Co3 Os1 Sb12 [No. 148]; PBEsol, quasi-harmonic to first order, at constant pressure, with the electrons' part, if any; molar heat capacity C_p at 300 K using the PBEsol functional 389 J/(mol K)
Cs2 O1 Pt1 [No. 123]; PET-MAD, harmonic (on a structure that the potential relaxed and DFT didn't); upper-to-lower edge frequency ratio of the lowest phonon band gap (machine-learning potential, 1 if no gap) 1.69; zero-point vibrational energy (ZPVE) from a machine-learning interatomic potential 24.2 meV per atom; vibrational entropy at 298 K by a learned potential 201.6 J/(mol K); harmonic phonon heat capacity at 298 K calculated with a machine-learned potential 93.6 J/(mol K)
B1 Ga1 In1 P3 [No. 156]; PET-OMAD-S (machine-learned potential); entropy at 298.15 K 149.40 J/(mol K)
Ag1 La1 Sb2 [No. 129], pressure: 8 GPa; DFT (PBEsol); minimum optical phonon frequency ω_min at the Γ point (imaginary modes negative) 65.18 1/cm; linear CTE α_avg (300 K) 8.728 10⁻⁶/K; Grüneisen parameter at 300 K 1.534; Cp (300 K) 98.56 J/(mol K); entropy at 298.15 K 161.20 J/(mol K); vs experiment: Ag1 La1 Sb2 (P4/nmm) at ambient pressure: linear thermal expansion coefficient = 15 10⁻⁶/K (single crystal, 300 K, capacitive dilatometry of Bud'ko et al.)
Co1 F4 Li1 [No. 14]; harmonic phonons (r²SCAN+U, with PBEsol+U's Born charges); upper limit over lower limit of the lowest-frequency gap in the r2SCAN+U phonon spectrum (set to 1 without a gap) 1; phonon zero-point energy E_ZP from r2SCAN with a Hubbard U correction 56.1 meV per atom; r2SCAN+U vibrational entropy S_vib at 298 K 127.8 J/(mol K); harmonic lattice specific heat at T = 298 K at the r²SCAN+U level 123.0 J/(mol K)
F2 H1 Na1 [No. 140]; DFT (PBEsol) (remark: doubtful); linear CTE α_avg (300 K) 53.75 10⁻⁶/K; basal-plane linear expansion coefficient α_⊥ at 300 K 41.95 10⁻⁶/K; linear thermal expansion coefficient parallel to the c axis at 300 K 77.36 10⁻⁶/K; Grüneisen parameter at 300 K 2.101; Cp (300 K) 75.80 J/(mol K); entropy at 298.15 K 90.36 J/(mol K); vs experiment: F2 H1 Na1 (R-3m): heat capacity = 75 J/(mol K) (298 K), standard entropy = 90.9 J/(mol K) (298 K)
Al1 Pd1 Zr1 [No. 190]; PET-MAD, by thermodynamic integration; melting temperature T_m calculated with a foundation potential 1484 K; uMLIP-predicted latent heat of melting 64.2 kJ/mol; solid-to-liquid volume change predicted by a foundation-model potential 2.7 %
rock-salt YS [Fm-3m]; DFT (PBEsol); linear CTE α_avg (300 K) 10.81 10⁻⁶/K; Grüneisen parameter at 300 K 1.790; Cp (300 K) 47.00 J/(mol K); entropy at 298.15 K 59.78 J/(mol K)
rock salt CaS [No. 225]; DFT (PBE); linear CTE α_avg (300 K) 14.50 10⁻⁶/K; Grüneisen parameter at 300 K 1.508; Cp (300 K) 47.18 J/(mol K); entropy at 298.15 K 57.48 J/(mol K); vs experiment: linear thermal expansion coefficient = 17 10⁻⁶/K (rock salt, 298 K), heat capacity = 47.4 J/(mol K) (300 K), standard entropy = 56.5 J/(mol K) (B1, 298 K)
Sn1 Zr3 [No. 221]; r²SCAN, harmonic; ratio of upper to lower edge energy of the lowest-energy phonon gap with the r2SCAN meta-GGA (taken as 1 if gapless) 1; r2SCAN zero-point vibrational energy 24.0 meV per atom; r2SCAN vibrational entropy at 298 K 155.2 J/(mol K)
AgScS2 [Fd-3m]; r²SCAN, harmonic, at constant volume; harmonic heat capacity C_V at 298 K (r2SCAN) 93.2 J/(mol K)
ZnCo2O4 [Fd-3m]; PBEsol, harmonic; PBEsol first phonon gap edge ratio (upper/lower, 1 if gapless) 1; E_ZPE from PBEsol phonons 78.9 meV per atom; vibrational entropy at 298 K (PBEsol) 100.8 J/(mol K); constant-volume heat capacity at 298 K (PBEsol, harmonic approximation) 122.5 J/(mol K)
B2 Os1 Ru1 [No. 44], element: Ru; PBEsol, harmonic; PBEsol first phonon gap edge ratio (upper/lower, 1 if gapless) 1.61; E_ZPE from PBEsol phonons 73.2 meV per atom; vibrational entropy at 298 K (PBEsol) 67.2 J/(mol K); average Ru vibrational frequency (PBEsol) 244 1/cm; average force constant of the Ru atoms from DFT-PBEsol 390 N/m; Ru RMS thermal displacement per Cartesian direction at 0 K from PBEsol 0.0275 Å
In1 P1 Pt5 [No. 123]; PET-OMAD-S (machine-learned potential); minimum optical phonon frequency ω_min at the Γ point (imaginary modes negative) 58.89 1/cm; linear CTE α_avg (300 K) 9.591 10⁻⁶/K; Grüneisen parameter at 300 K 2.478; Cp (300 K) 169.68 J/(mol K); entropy at 298.15 K 269.08 J/(mol K)
B1 Ga1 P2 [No. 156]; PET-OMAD-S (machine-learned potential); minimum optical phonon frequency ω_min at the Γ point (imaginary modes negative) 110.0 1/cm; linear CTE α_avg (300 K) 2.229 10⁻⁶/K; basal-plane linear expansion coefficient α_⊥ at 300 K -1.166 10⁻⁶/K; linear thermal expansion coefficient parallel to the c axis at 300 K 9.021 10⁻⁶/K; Grüneisen parameter at 300 K 0.342; Cp (300 K) 77.40 J/(mol K)
fluorite-type SrF2; PET-MAD, by thermodynamic integration; melting temperature T_m calculated with a foundation potential 1713 K; uMLIP-predicted latent heat of melting 27.3 kJ/mol; solid-to-liquid volume change predicted by a foundation-model potential 6.2 %; vs experiment: melting point = 1750 K (calorimetry)